Calculated properties

According to a Pourbaix diagram (r2SCAN, with tabulated energies of ions and oxides), cubic CsAlO2 (Fd-3m) (pH: 7) has a driving force to decompose in water at pH 7 and 1.23 V of 0.37 eV per atom and a share of its atoms other than O and H that dissolve or leave as gas at pH 7 and 1.23 V of 50 %.
At the DFT (LDA) level, hexagonal MgZnO2 (P-6m2) (+2% biaxial strain in the (0001) plane) shows an energy relative to the unstrained cell of 6.467 meV/atom and a mean in-plane stress, positive in tension of 4.643 GPa.
According to DFT (PBEsol), a hexagonal RbSrCO3F(11-20) slab (P-6m2) (10.5 Å film) has a surface electron affinity of 1.6 eV.
According to r2SCAN with independent particles and r2SCAN's gap, where absorption reaches 1 per μm, tetragonal AgLaOTe (P4/nmm) has a photon energy at which absorption reaches 1 per μm of 2.12 eV.
According to PBEsol on HSE06 bands + SOC, hexagonal GaN has a hole mobility at 300 K (in the basal plane) of 65.01 cm²/(V s), a hole mobility at 300 K (along c) of 49.65 cm²/(V s), a hole mobility at 300 K (in the strained plane, on average) of 65.01 cm²/(V s) and a hole mobility at 300 K (normal to the strained plane) of 49.65 cm²/(V s). Measurements on it find a hole mobility of 0.001 m²/(V s) (298 K, low field), a hole mobility of 30 cm²/(V s) (wurtzite, highest value) and a hole mobility of 30 cm²/(V s) (wurtzite).
According to DFT (PBE), orthorhombic SnGeO4 (Cmmm) (+3% biaxial strain in the (010) plane) has a lowest optical phonon at the zone centre (negative if imaginary) of 145.4 cm⁻¹.
According to DFT (PBEsol), NiAs-type VP (P6_3/mmc) has a density of states within about 0.2 eV of the Fermi level of 0.593 states/eV per atom, a shear modulus (Hill average) of 114.5 GPa, a Young's modulus (Hill average) of 285.1 GPa, an elastic constant C11 of 244.5 GPa, an elastic constant C12 of 107.6 GPa and an elastic constant C13 of 173.4 GPa.
At the r2SCAN+U level, Fe4F11 (P1) shows a largest atomic moment of 4.04 μB, a magnetisation of 0.05 T and a lead of parallel spins over the best other order of -100 meV per magnetic atom.
At the DFT (PBE) level, hexagonal Ti2InB (P6_3/mmc) shows a density of states within about 0.2 eV of the Fermi level of 0.611 states/eV per atom.
According to r2SCAN+rVV10, Cs2KSbF6 (P4/nmm) has a density of 4.25 g/cm³, an energy above competing phases of 49 meV/atom and a cohesive energy of 3.91 eV/atom.
According to vdW-DF-cx, triclinic MgAl2H8 (P1) has a volume of 10 Å³ per atom.
At the DFT (PBEsol) level, rhombohedral SrHf3O6 (R32) shows a density of 9.380 g/cm³, a mean distance to the nearest neighbour of 2.081 Å, a lattice constant a of 5.883 Å, a lattice constant c of 12.74 Å and a mean distance from the Hf site to its first shell of neighbours of 2.127 Å.
According to DFT (r2SCAN), ScW2Rh (P4mm) has a shear modulus of 74.9 GPa and a Young's modulus of 199 GPa.
According to r2SCAN+rVV10, tetragonal CsNaIn2Te4 (I422) has a density of 5.23 g/cm³, an energy above competing phases of 34 meV/atom and a cohesive energy of 2.93 eV/atom.
At the DFT (r2SCAN) level, LiPd2PtH2 (Pmm2) shows an energy of formation of -0.3 eV per atom.
At the DFT (r2SCAN) level, tetragonal SrCaSi2N4 (I-4) shows a density of 3.96 g/cm³ and a cohesive energy of 5.41 eV/atom.